Computed values

When orthorhombic Ti6SiC4 (space group Cmcm) is calculated with r2SCAN, the compression modulus is 205 GPa.

We ran r²SCAN+D3(BJ)-ATM on orthorhombic CsRb2MgI5 (space group Immm) (remark: doubtful) and found that its average electron effective mass is 0.44 mₑ.

When triclinic C18H16N2O6 (space group P-1) is calculated with r²SCAN+rVV10, the energy above hull (E_hull) is 201 meV/atom, the cohesive energy is 5.14 eV per atom and the density ρ is 1.53 g/cc.

When orthorhombic UNb2O7 (space group Cmcm) is calculated with r²SCAN+U, the DOS at the Fermi level is 0.023 per eV per atom.

We ran r²SCAN+U and HSE06 on CrTi2F9 (space group C2) and found that its static relative permittivity is 5.8.

When BaUHfS6 (space group P-31c) is calculated with r²SCAN+rVV10 shifted to the HSE06 gap, the calculated absorption onset relative to the band gap is 0.26 eV, the absorption threshold for vertical transitions at α = 10 μm⁻¹ is 2.86 eV, the direct contribution to the absorption coefficient at 589 nm is 0.00 per μm and the ideal solar cell efficiency for a 0.5 μm thick absorber with direct absorption only is 11.4 %.

When SrInP (space group P3m1) is calculated with r²SCAN+rVV10 shifted to the HSE06 gap, the calculated absorption onset relative to the band gap is 0.34 eV, the absorption threshold for vertical transitions at α = 10 μm⁻¹ is 2.02 eV, the direct contribution to the absorption coefficient at 589 nm is 12 per μm and the ideal solar cell efficiency for a 0.5 μm thick absorber with direct absorption only is 21.7 %.

When tetragonal Sc5SiTe4 (space group I4/m) is calculated with r²SCAN+rVV10, the elastic shear modulus is 40 GPa and the Young's modulus is 99 GPa.

We ran r2SCAN on tetragonal NbNiRhPt (space group I-4m2) and found that its ΔHf is -0.54 eV per atom.

When monoclinic Ga2B3N5 (space group Cm) (biaxially strained by -1.5% in the (010) plane) is calculated with r2SCAN, the hole effective mass (harmonic mean over directions) is 0.623 mₑ, the total energy per atom referenced to zero strain is 8.566 meV/atom and the average in-plane stress (tensile positive) is -11.41 GPa.

When monoclinic CaAg2PdF6 (space group C2/m) is calculated with r²SCAN+SOC (remark: The undoped crystal's own electrons and holes change the coefficient by 10 μV/K or more up to 10¹⁸ per cm³ at 900 K, and the second set's often at heavier doping and lower temperature too. Those values hang on the gap, and on giving electrons and holes the same relaxation time. r2SCAN usually makes a gap too narrow. HSE06 gives these bands a gap of 3.35 eV; The holes are so heavy that they may hop rather than move in bands, which the calculation assumes), the intrinsic thermopower along the most conductive direction at 900 K is 841 μV/K, the zero-doping Seebeck coefficient at 900 K in the second most conductive principal direction is -814 μV/K and the 900 K undoped thermopower along the axis of third-highest σ is 677 μV/K.

When tetragonal Ti4CrCo3 (space group P4/mmm) is calculated with r2SCAN, the real permittivity ε′ at 633 nm is 15 and the imaginary permittivity ε″ at 633 nm is 21.

When the (100) surface of ScAsTe (space group P4/nmm) (5.8 Å film) is calculated with r2SCAN, the density of states within about 0.2 eV of the Fermi energy is 0.597 states/eV per atom.

When the (211) face of A15 V3Si is calculated with PBEsol, the vacuum work function is 4.14 eV. Experiment gives V3Si (A15 (beta-tungsten structure), Pm-3n) a work function of 4.4 eV ((001) face, previous measurement quoted).

We ran r2SCAN on rhombohedral AcBiCd2O6 (space group R3) and found that its density of states effective mass for electrons is 0.29 mₑ, its CB effective density of states at 300 K is 4e+18 cm⁻³, its energy offset of the second conduction band from the first is 3.33 eV, its effective mass of holes is 4.7 mₑ, its DOS effective mass m*_DOS (holes) is 12 mₑ and its effective valence band density of states (300 K) is 1.1e+21 cm⁻³.

We ran r2SCAN on tetragonal TiNi5Zn4 (space group P4/mmm) and found that its compression modulus is 170 GPa.